{"formula": "Sc2ZrTaN5", "sg": "P1", "case": "no spin", "xc": "r2SCAN", "density [g/cm³]": 6.38, "cohesive energy [eV/atom]": 6.83}
{"formula": "Co", "sg": "Fm-3m", "xc": "r2SCAN", "states at the Fermi level [per eV per atom]": 0.62}
{"formula": "Mg₂PdBi", "sg": "Pmma, no. 51", "xc": "r2SCAN", "formation energy [eV/atom]": -0.38}
{"formula": "Sc₂Ir₆P", "sg": "Fm3̄m, no. 225", "xc": "r2SCAN", "field gradient Vzz (Sc) [×10²¹ V/m²]": 0.00, "field gradient Vzz (P) [×10²¹ V/m²]": 0.00}
{"formula": "Gd2S3-type scandium(III) oxide", "xc": "PBEsol", "lowest optical phonon at the zone centre (negative if imaginary) [cm⁻¹]": 94.79, "mean electronic relative permittivity": 5.686, "long-wavelength refractive index (mean over directions)": 2.385, "lab value": "Sc2O3 (Ia-3): electronic permittivity = 4 (square of refractive index), refractive index = 1.9943 (single crystal, at 589.3 nm, small-prism refractometry)"}
{"formula": "C₁₆H₁₆N₂O₃S", "sg": "P1̄, no. 2", "xc": "r2SCAN+rVV10", "formation energy [eV/atom]": -0.17}
{"formula": "MnAu₂Ga", "sg": "Fm3̄m, no. 225", "case": "lattice fixed to that of MnCu₂Ga", "xc": "HSE06", "density of states within about 0.2 eV of the Fermi level [states/eV per atom]": 0.271, "spin polarisation near the Fermi level [%]": -24.50, "largest spin moment on one atom [μB]": 4.139}
{"formula": "Cs20P6SI14", "sg": "P-3", "xc": "r2SCAN", "density [g/cm³]": 3.64, "energy above competing phases [meV/atom]": 59, "cohesive energy [eV/atom]": 2.73}
{"formula": "MgZn₄S₅", "sg": "P3m1, no. 156", "xc": "HSE06", "calculated least direct gap [eV]": 3.45}
{"formula": "Sc₂Cu₂In", "sg": "P4₂/mnm, no. 136", "xc": "r2SCAN", "mean Bader charge (Sc) [e]": 1.52, "mean Bader charge (Cu) [e]": -1.19, "mean Bader charge (In) [e]": -0.67}
{"formula": "LaIrAl₁₁", "sg": "C2/m, no. 12", "xc": "r2SCAN", "field gradient Vzz (La) [×10²¹ V/m²]": -2.64, "quadrupole coupling size (La) [MHz]": 13.2, "highest NQR line (La) [MHz]": 2.80}
{"formula": "La₃ZnN", "sg": "R3̄c, no. 167", "case": "O-on-N substitution, 1 of 6 replaced", "xc": "HSE06", "density of states within about 0.4 eV of the Fermi level [states/eV per atom]": 0.461}
{"formula": "PtAu8Zn2", "sg": "C2/m", "xc": "r2SCAN", "mean interband ε2 from 800 to 2500 nm": 26}
{"formula": "NaInSn₃Ge₂", "sg": "P2₁2₁2, no. 18", "case": "temperature: 300, bands: hse06, carriers: electrons, doping: 19", "xc": "perturbation theory (r2SCAN)", "electronic permittivity, as AMSET was given it": 19.5}
{"formula": "Cd₃Ga₃Bi₃SeS₂", "sg": "Cm, no. 8", "xc": "r2SCAN+D4+SOC", "calculated band gap [eV]": 0.00}
{"formula": "SrMgSbBr", "sg": "R3̄m, no. 166", "xc": "r2SCAN+rVV10", "quadrupole coupling size (Mg) [MHz]": 0.199, "highest NQR line (Mg) [MHz]": 0.060, "field gradient Vzz (Sb) [×10²¹ V/m²]": -0.79, "field gradient's asymmetry (Sb)": 0.00, "quadrupole coupling size (Sb) [MHz]": 10.4, "highest NQR line (Sb) [MHz]": 3.11}
{"formula": "HoOCl (holmium oxychloride)", "sg": "P4/nmm, no. 129", "xc": "r2SCAN", "quadrupole coupling size (Cl) [MHz]": 1.69, "highest NQR line (Cl) [MHz]": 0.845}
{"formula": "Bi(SeO₃)Br", "sg": "P2₁2₁2₁, no. 19", "xc": "r2SCAN", "energy above hull [meV/atom]": 0.0, "cohesive energy [eV/atom]": 3.46, "density [g/cm³]": 5.90, "formation energy with spin-orbit coupling [eV/atom]": -0.933}
{"formula": "VO₂ (vanadium dioxide)", "sg": "Pbca, no. 61", "case": "(021) slab, terminated by 2 O over 2 V", "xc": "r2SCAN", "surface energy [J/m2]": 0.79}
{"formula": "K(H2SO4)(HSO4)", "sg": "P21/c", "xc": "r2SCAN", "electron mass (normal to the ab plane) [m_e]": 0.55, "electron mass (along b) [m_e]": 0.58, "electron mass (along a) [m_e]": 0.60}
{"formula": "BaSrMgSb₂", "sg": "Cmc2₁, no. 36", "xc": "HSE06 + SOC", "undoped conductivity over relaxation time (600 K) [×10¹⁸ per Ω m s]": 0.00074, "undoped conductivity over relaxation time (900 K) [×10¹⁸ per Ω m s]": 0.022}
{"formula": "Y₅Ru₄Rh", "sg": "P4/mmm, no. 123", "xc": "r2SCAN", "interband ε2 (3 eV)": 9.8, "interband ε2 (5 eV)": 9.8}
{"formula": "TiNi2Pd2Cu3", "sg": "P4mm", "xc": "r2SCAN-L", "remark": "doubtful: it includes the strain energy of another functional's geometry", "formation energy [eV/atom]": -0.24}
{"formula": "Mn3SnC", "sg": "Pm-3m", "xc": "r2SCAN", "shear modulus [GPa]": 61.3, "Young's modulus [GPa]": 151, "Poisson ratio": 0.23, "density [g/cm³]": 7.17, "hydrostatic bulk modulus [GPa]": 94.0, "universal anisotropy index": 0.06}